Computed values

## beta-Gd2B4O9
r²SCAN+U ΔSCF, scaled to measurement results
estimated energy of Ce³⁺'s lowest 4f-5d absorption: 4.06 eV

## Al1 Ca8 [I4/mmm]
r2SCAN results
absorption of a small sphere in water (400 to 700 nm): 57 μm²/μm³
absorption of a small sphere in water (700 to 1350 nm): 5.8 μm²/μm³

## Au1 Eu3 O6 [P-1]
r2SCAN results
hole mass (at 10° from [1−10]): 1.8 m_e
hole mass (at 15° from [110]): 1.9 m_e
hole mass (at 8° from the normal to the ab plane): 9.7 m_e

## alpha-sodium metavanadate [C2/c], (110) slab, 13.8 Å thick
r²SCAN+D3(BJ) results
theoretical smallest direct gap: 3.227 eV
expt.: bulk NaVO3 (C2/c): band gap 3.1 eV (powder, 295 K, diffuse reflectance)